## C9H6N2 (P-1, Z = 2, 295 K, diffraction)
Experimental results
volume of the unit cell: 381 Å³

## CdSc (CsCl type, Pm-3m, 2 atoms per cell, 298 K)
Experimental results
volume of the unit cell: 43 Å³

## SiO2 (P43212, Z = 12, 293 K, diffraction)
Experimental results
volume of the unit cell: 476 Å³

## NbFe6Ge6 (P6/mmm, Z = 1, diffraction)
Experimental results
volume of the unit cell: 174 Å³

## FeAl (cubic, cP2, Pm-3m, 2 atoms per cell)
Experimental results
volume of the unit cell: 24 Å³

## Co2TiSn (L2_1 Heusler, Fm-3m, 16 atoms per cell, 300 K)
Experimental results
volume of the unit cell: 223 Å³

## K2Zr7Cl18 (R-3, hexagonal axes, 81 atoms per cell, diffraction)
Experimental results
volume of the unit cell: 2020 Å³

## ZnSc2S4 (spinel, Fd-3m, 56 atoms per cell)
Experimental results
volume of the unit cell: 1150 Å³

## ThMn2 (C14, P63/mmc, 12 atoms per cell)
Experimental results
volume of the unit cell: 232 Å³

## Be2SiO4 (R-3, hexagonal axes, Z = 18)
Experimental results
volume of the unit cell: 1110 Å³

## NaBeAs (P63/mmc, 6 atoms per cell, single crystal, powder and single-crystal diffraction)
Experimental results
volume of the unit cell: 113 Å³

## Ca2Mn3O8 (C2/m, 26 atoms per cell, diffraction)
Experimental results
volume of the unit cell: 300 Å³

## LiCoO2 (R-3m, hexagonal axes, Z = 3, 298 K, diffraction)
Experimental results
volume of the unit cell: 96 Å³

## Ag2HgI4 (I-4, Z = 2, diffraction)
Experimental results
volume of the unit cell: 504 Å³

## ZnAl2O4 (spinel, Fd-3m, 56 atoms per cell, 298 K)
Experimental results
volume of the unit cell: 529 Å³

## Sn (white tin, tetragonal, I41/amd, 4 atoms per cell)
Experimental results
volume of the unit cell: 108 Å³

## CuAsPtS2 (Cmc21, 20 atoms per cell, diffraction)
Experimental results
volume of the unit cell: 349 Å³

## Bi2O3 (P-421c, Z = 4, diffraction)
Experimental results
volume of the unit cell: 338 Å³

## ZrMo2 (Fd-3m, 24 atoms per cell, diffraction)
Experimental results
volume of the unit cell: 441 Å³

## Co20Ti3B6 (Cr23C6 type (tau), Fm-3m, 116 atoms per cell)
Experimental results
volume of the unit cell: 1170 Å³

## Ba3CoSb2O9 (hexagonal, stacked triangular lattice, P63/mmc, Z = 2, single crystal, neutron diffraction)
Experimental results
volume of the unit cell: 429 Å³

## Ba2MnTeO6 (Fm-3m, Z = 4, diffraction)
Experimental results
volume of the unit cell: 556 Å³

## GaFe3 (Pm-3m, 4 atoms per cell, diffraction)
Experimental results
volume of the unit cell: 51 Å³

## HfMn6Sn6 (P6/mmm, Z = 1, 300 K, neutron powder diffraction)
Experimental results
volume of the unit cell: 231 Å³